| Crystal | Space group | System | Theory | Remark | Result | observed |
|---|---|---|---|---|---|---|
| MnGeO₃ | Pmma, No. 51 | - | r2SCAN+U | - | occupation n_2p per O atom 5.1; band center ε_2p − E_VBM of occupied O states -4.00 eV | - |
| ordered Cd₀.₅Zn₀.₅S₀.₇₅Se₀.₂₅ | P3m1, No. 156 | - | DFT-LDA | - | volume per atom 21.7 A^3/atom | - |
| Cu₆Sn₅ (001) [C2/c] grown on PtSe₂ (0001) [P-3m1] | - | - | r2SCAN+rVV10 | - | ideal work of separation 0.774 J/m2; shortest interatomic distance across the interface 2.31 Å; work function of the film minus that of the substrate -0.466 eV | - |
| β-Ag₂Te | P2₁/c, No. 14 | - | r2SCAN meta-GGA | - | reflectance at 450 nm 45 %; reflectance at 550 nm 42 %; reflectance at 633 nm 42 %; reflectance at 650 nm 43 % | - |
| perovskite CaSnO₃ | - | - | r2SCAN meta-GGA | - | volume per atom 12.4 A^3/atom | volume 12.42 Å³/atom (diffraction) |
| AtI | Cmcm, No. 63 | - | r2SCAN+rVV10 | - | EFG V_zz (At) 325 ×10²¹ V/m²; At-site field-gradient asymmetry parameter 0.13; EFG V_zz (I) -68.7 ×10²¹ V/m²; I-site field-gradient asymmetry parameter 0.46; magnitude of the I quadrupole coupling constant 1143 MHz; frequency of the uppermost I NQR line 330 MHz | - |
| Bi₂MgPtO₆ | P2₁/c, No. 14 | at T = 600 K | r2SCAN meta-GGA | - | phonon frequency at 50% of cumulative κ_lat (grain size 100 nm) 49 1/cm; phonon frequency at 90% of cumulative κ_lat (grain size 100 nm) 239 1/cm | - |
| ScS (100) [Fm-3m] grown on NaF (100) [Fm-3m] | - | - | r2SCAN+rVV10 | - | shortest interatomic distance across the interface 2.98 Å; interface dipole (ID) 0.67 eV | - |
| Sr2MgMoO6 | I4/m | Sr vacancy, in the growth that favours it most | r2SCAN with HSE06 band edges | further charges may be stable | formation energy (E_F = E_g/2) 2.52 eV | - |
| CoNi₃ | Imm2, No. 44 | - | r2SCAN meta-GGA | - | log-log slope of magnetic moment versus volume 0.59 | - |
| BaCuFeF₇ | Cc, No. 9 | at T = 300 K | r2SCAN+U | - | median mean free path Λ of thermal energy carriers 15 nm; median v_g of heat-carrying phonons 2.3 km s⁻¹; thermal-conductivity-weighted median phonon lifetime 6.1 ps | - |
| C₁₈H₁₀S₄ | P-1, No. 2 | at 6 gigapascals | HSE06+D3 | - | volume per atom 9.6 A^3/atom | - |
| K₂Pd(IO₃)₆ | R-3, No. 148 | - | r2SCAN meta-GGA | - | occupation n_2p per O atom 4.9; band center ε_2p − E_VBM of occupied O states -2.29 eV | - |
| MgAgAs-type HoAuSn | - | - | r2SCAN meta-GGA | - | vib. free energy (50 K) 20 meV per atom; vib. free energy (100 K) 13 meV per atom; vib. free energy (200 K) -14 meV per atom; vib. free energy (298 K) -52 meV per atom; vib. free energy (600 K) -216 meV per atom; vib. free energy (1000 K) -492 meV per atom | - |
| Na₂BaS₂ | P-3m1, No. 164 | - | r2SCAN+rVV10 shifted to the HSE06 gap | - | refractive index for 589 nm light polarised normal to the c axis 2.05; refractive index n in the crystallographic c direction at λ = 589 nm 2.04 | - |
| Ca₆CrSO₇ | F-43m, No. 216 | - | DFT (PBEsol) | - | DOS spin polarization near E_F 100 %; G_Hill 58.30 GPa; VRH-averaged elastic modulus E 146.5 GPa; elastic stiffness coefficient c11 194.0 GPa; elastic stiffness coefficient c12 53.29 GPa; elastic stiffness coefficient c44 51.40 GPa | - |
| Sr₃Ga₂ZrO₈ | P-3m1, No. 164 | - | r2SCAN meta-GGA | - | magnitude of the Zr quadrupole coupling constant 16.5 MHz; frequency of the uppermost Zr NQR line 4.96 MHz | - |
| SnClI | Pnma, No. 62 | - | evGW0@PBEsol | - | computed band gap 3.50 eV | - |
| TiCo₂PdSi₅ | P3m1, No. 156 | - | DFT (PBEsol) | - | volume per atom 14.0 A^3/atom | - |
| Sc₄Ga₃N₇ | R3m, No. 160 | - | r2SCAN meta-GGA | - | hole effective mass (harmonic mean over directions) 0.687 mₑ | - |
| Ca₂CoFeO₆ | P-1, No. 2 | - | r2SCAN+U | - | ρλ product along the least favorable axis 451 ×10⁻¹⁶ Ω m²; current spin polarisation P 100 % | - |
| triclinic CuWO₄ | - | - | r2SCAN meta-GGA | - | B/G 2.06; longitudinal sound velocity v_L 5.00 km s⁻¹; v_t 2.72 km s⁻¹; Debye velocity 3.03 km s⁻¹; Debye temperature θ_D 404 K; minimum phonon thermal conductivity 1.2 W m⁻¹ K⁻¹ | - |
| AgSc(CO₃)₂ | C2/c, No. 15 | electron transport | r2SCAN with spin–orbit coupling | - | peak τ-scaled power factor σS²/τ at 300 K 18 ×10¹⁰ W/(m K² s); peak τ-scaled power factor σS²/τ at 600 K 36 ×10¹⁰ W/(m K² s); peak τ-scaled power factor σS²/τ at 900 K 42 ×10¹⁰ W/(m K² s) | - |
| ZrSnO₄ | I4₁/a, No. 88 | electron transport | HSE06 with spin–orbit coupling | - | absolute Seebeck coefficient S(T = 900 K) at doping level N = 1e+18 cm⁻³ -557 uV/K; absolute Seebeck coefficient S(T = 900 K) at doping level N = 1e+19 cm⁻³ -361 uV/K; absolute Seebeck coefficient S(T = 900 K) at doping level N = 1e+20 cm⁻³ -180 uV/K; absolute Seebeck coefficient S(T = 900 K) at doping level N = 1e+21 cm⁻³ -94 uV/K | - |
| GeSi₂As₃ | C2/m, No. 12 | Sn_As defect, 4i site at (0.34, 0, 0.95) | r2SCAN+rVV10 with HSE06 band edges | - | acceptor ionization energy (-/0) 0.06 eV; (-/0) thermodynamic transition level below the conduction band edge 1.19 eV | - |
| β-V₂O₅ | - | - | r2SCAN+rVV10 | - | bulk modulus K 66 GPa | V2O5 (Pmmn): bulk modulus 50 GPa |
| AgIn3P2Se2 | P-4m2 | P vacancy, in the growth that favours it most | r2SCAN+rVV10 with HSE06 band edges | further charges may be stable | formation energy at the VBM for charge state +1 1.93 eV; formation energy at the VBM for charge state 0 2.82 eV; formation energy at the VBM for charge state -1 3.22 eV; formation energy at the VBM for charge state -2 4.87 eV | - |
| In2SnMoO8 | Cmmm | - | HSE06 hybrid DFT | - | computed band gap 2.26 eV | - |
| Tl₂HgSnTe₄ | I-42m, No. 121 | - | r2SCAN+rVV10 | - | heat of formation -0.29 eV per atom | - |
| SrPd₂InSi | P4/nmm, No. 129 | - | r2SCAN meta-GGA | - | occupation n_3p per Si atom 3.0; band center ε_3p − E_F of occupied Si states -3.26 eV | - |
| Ni₂CuAl₄ | I4/mmm, No. 139 | - | DFT-LDA | - | volume per atom 13.1 A^3/atom | - |
| Al₂O₃ glass | - | Ta_Al defect, mean across sites | HSE06 hybrid DFT | this method failed its lab check; a learned potential made the glass | (-/+) thermodynamic transition level above the valence band edge 4.38 eV; (-/+) thermodynamic transition level below the conduction band edge 1.08 eV | - |